{"formula": "VSF3", "sg": "P2_1/c", "xc": "HSE06", "sizes of the largest moments within atomic spheres (V) [μB]": 1.41}
{"formula": "Tl2CaPaS4", "sg": "P2/m", "xc": "HSE06", "sizes of the largest moments within atomic spheres (Pa) [μB]": 0.84}
{"formula": "Tl2FeTiO6", "sg": "R3", "xc": "HSE06", "sizes of the largest moments within atomic spheres (Fe) [μB]": 4.03, "sizes of the largest moments within atomic spheres (Tl) [μB]": 0.18}
{"formula": "PbCrSbO6", "sg": "P-31c", "xc": "HSE06", "sizes of the largest moments within atomic spheres (Cr) [μB]": 2.42}
{"formula": "TlFeAlF6", "sg": "C2", "xc": "HSE06", "sizes of the largest moments within atomic spheres (Fe) [μB]": 3.51}
{"formula": "C10H8Cl2CuN2", "sg": "C2/c", "xc": "HSE06", "sizes of the largest moments within atomic spheres (Cu) [μB]": 0.69}
{"formula": "KMnMo2O8", "sg": "P-1", "xc": "HSE06", "sizes of the largest moments within atomic spheres (Mn) [μB]": 3.29}
{"formula": "Sr2FeAuO6", "sg": "C2/m", "xc": "HSE06", "sizes of the largest moments within atomic spheres (Fe) [μB]": 3.89}
{"formula": "Ca3F7", "sg": "C2/m", "xc": "HSE06", "sizes of the largest moments within atomic spheres (F) [μB]": 0.68}
{"formula": "BaCuF4", "sg": "Cmc2_1", "xc": "HSE06", "sizes of the largest moments within atomic spheres (Cu) [μB]": 0.81}
{"formula": "Co3In2O8", "sg": "C2/m", "xc": "HSE06", "sizes of the largest moments within atomic spheres (Co) [μB]": 0.28, "sizes of the largest moments within atomic spheres (O) [μB]": 0.17}
{"formula": "Ag2MnCl6", "sg": "R-3", "xc": "HSE06", "sizes of the largest moments within atomic spheres (Mn) [μB]": 3.25}
{"formula": "K4Cu3Cl10", "sg": "I4/mmm", "xc": "HSE06", "sizes of the largest moments within atomic spheres (Cu) [μB]": 0.70}
{"formula": "Cu3Sc2(SeO3)6", "sg": "P2_1/c", "xc": "HSE06", "sizes of the largest moments within atomic spheres (Cu) [μB]": 0.77}
{"formula": "C9H18Cu2N7", "sg": "P-1", "xc": "HSE06", "sizes of the largest moments within atomic spheres (Cu) [μB]": 0.70}
{"formula": "NH4MnCl3", "sg": "P2_1/c", "xc": "HSE06", "sizes of the largest moments within atomic spheres (Mn) [μB]": 4.47, "lab value": "NH4MnCl3 (cubic, orthorhombically distorted below TN, Pm-3m): ordered moment = 5 μB (for Mn, 4.2 K)"}
{"formula": "quadruple perovskite DyCu3Mn4O12", "xc": "HSE06", "remark": "4f moments left out", "sizes of the largest moments within atomic spheres (Mn) [μB]": 2.90, "sizes of the largest moments within atomic spheres (Cu) [μB]": 0.72}
{"formula": "FrF2", "sg": "I4/mmm", "xc": "HSE06", "sizes of the largest moments within atomic spheres (F) [μB]": 0.48}
{"formula": "FeC2O4·2H2O", "sg": "C2/c", "xc": "HSE06", "sizes of the largest moments within atomic spheres (Fe) [μB]": 3.51}
{"formula": "Cr3H9S2O15", "sg": "P1", "xc": "HSE06", "sizes of the largest moments within atomic spheres (Cr) [μB]": 2.43}
{"formula": "SrPa(BO3)2", "sg": "R-3", "xc": "HSE06", "sizes of the largest moments within atomic spheres (Pa) [μB]": 0.81}
{"formula": "Ba2CoCl6", "sg": "P21/c", "xc": "HSE06", "sizes of the largest moments within atomic spheres (Co) [μB]": 2.67}
{"formula": "MnO2", "sg": "R-3m", "xc": "HSE06", "sizes of the largest moments within atomic spheres (Mn) [μB]": 2.70, "lab value": "MnO2 (rutile, P42/mnm): ordered moment = 2.34 μB (for Mn, neutron scattering)"}
{"formula": "InAlVF6", "sg": "P312", "xc": "HSE06", "sizes of the largest moments within atomic spheres (V) [μB]": 2.29}
{"formula": "KNiRhF5", "sg": "Imma", "xc": "HSE06", "sizes of the largest moments within atomic spheres (Ni) [μB]": 1.75, "sizes of the largest moments within atomic spheres (Rh) [μB]": 0.29}
{"formula": "CrTa2O6", "sg": "C2/m", "xc": "HSE06", "sizes of the largest moments within atomic spheres (Cr) [μB]": 3.15}
{"formula": "NiSeO2", "sg": "P1", "xc": "HSE06", "sizes of the largest moments within atomic spheres (Ni) [μB]": 1.65}
{"formula": "Ca2CrO4", "sg": "C2", "xc": "HSE06", "sizes of the largest moments within atomic spheres (Cr) [μB]": 1.63}
{"formula": "Sr5MnFe4O10", "sg": "Fmmm", "xc": "HSE06", "sizes of the largest moments within atomic spheres (Mn) [μB]": 3.94, "sizes of the largest moments within atomic spheres (Fe) [μB]": 3.42}
{"formula": "BaZnWF7", "sg": "P2_1/c", "xc": "HSE06", "sizes of the largest moments within atomic spheres (W) [μB]": 1.46}
{"formula": "CaAgCl4", "sg": "I41md", "xc": "HSE06", "sizes of the largest moments within atomic spheres (Ag) [μB]": 0.42, "sizes of the largest moments within atomic spheres (Cl) [μB]": 0.16}
{"formula": "V2O3F3", "sg": "Cm", "xc": "HSE06", "sizes of the largest moments within atomic spheres (V) [μB]": 0.72}